| compound | space group | case | lab value | functional | calculated E_g^dir [eV] |
|---|---|---|---|---|---|
| rock-salt PbSe | Fm-3m | +4.5% uniaxial strain along [001], other dimensions held | unstrained PbSe (rocksalt, Fm-3m): smallest direct gap 0.29 eV (300 K) | GW (G0W0@PBEsol) | 0.677 |
| SrGaGeH | P3m1 | +1.5% biaxial strain in the (0001) plane | - | HSE06@PBE | 0.799 |
| Ga₃As₂Sb | I4̄m2 | - | - | r²SCAN+D3(BJ) | 0.595 |
| wurtzite BP | P63mc | - | BP (F-43m): smallest direct gap 4.25 eV (film, photo- and electroreflectance) | HSE06@PBE | 3.598 |